Computed values

Task: estimate the HSE06 result for monoclinic TaReO₆ [P2₁].
Answer: theoretical Eg 2.32 eV

Q: What does SCAN0 give for orthorhombic Cs₂TlCl₃ [Immm] ((001) plane strained biaxially by -0.75%)?
A: The theoretical Eg is 5.95 eV.

Task: estimate the r2SCAN+rVV10 result for monoclinic C₆H₄CdN₆O₈Pb₂ [C2/c].
Answer: theoretical Eg 4.21 eV

In the lab, Cs2LiVO4 (Cmc21) shows an optical gap of 3.7 eV (at an unstated temperature, by diffuse reflectance, on a polycrystalline sample).
Task: estimate the G0W0 with spin-orbit coupling result for orthorhombic Cs₂LiVO₄ [Cmc2₁].
Answer: theoretical Eg 6.78 eV

Task: estimate the LDA result for Cd3N2 [P63/mmc].
Answer: theoretical Eg 0.00 eV

Q: What does GW (G0W0 from r2SCAN) give for SnTeS4 [P2/m] (+1.5% shear strain between [100] and [010])?
A: The theoretical Eg is 1.37 eV.

Task: estimate the r2SCAN+U+rVV10 result for monoclinic Al₂TiI₂Br₆ [C2/m].
Answer: theoretical Eg 2.40 eV

Q: What does HSE06 give for orthorhombic Rb₃LiPb₄ [Cmcm]?
A: The theoretical Eg is 0.55 eV.

Q: What does HSE06 give for monoclinic C₁₀H₂₀O₆ [P2₁]?
A: The theoretical Eg is 7.18 eV.

Q: What does HSE06 give for monoclinic NiPuBr₆ [C2/m]?
A: The theoretical Eg is 1.85 eV.

Q: What does PBEsol+DMFT give for tetragonal Fe₇Ga [I4/mmm]?
A: The theoretical Eg is 0.00 eV.

Task: estimate the HSE06 result for monoclinic Rb₂Hf₆O₁₃ [C2/m].
Answer: theoretical Eg 6.15 eV

Task: estimate the G0W0 with spin-orbit coupling result for hexagonal WMoTe₄ [P-6m2].
Answer: theoretical Eg 0.88 eV

Task: estimate the HSEsol result for a slab cut parallel to the (100) plane of BaPt₂Zn₄ (roughly 8 angstroms thick, using the ordered phase's crystallographic axes, outermost zinc atoms replaced by cadmium).
Answer: theoretical Eg 0.00 eV

Q: What does PBEsol0 give for orthorhombic Al₃NPAs [Imm2]?
A: The theoretical Eg is 1.86 eV.

Q: What does HSE12 give for a slab cut parallel to the (001) plane of TaNb₂ (about 10 Å thick, with vanadium in place of the outermost niobium)?
A: The theoretical Eg is 0.00 eV.